DFT results

B2 YZn (Pm-3m) by PET-OMAD-S (machine-learned potential) -> mean atomic volume 21.8 A^3/atom [observed: volume 22.90 Å³/atom (diffraction)]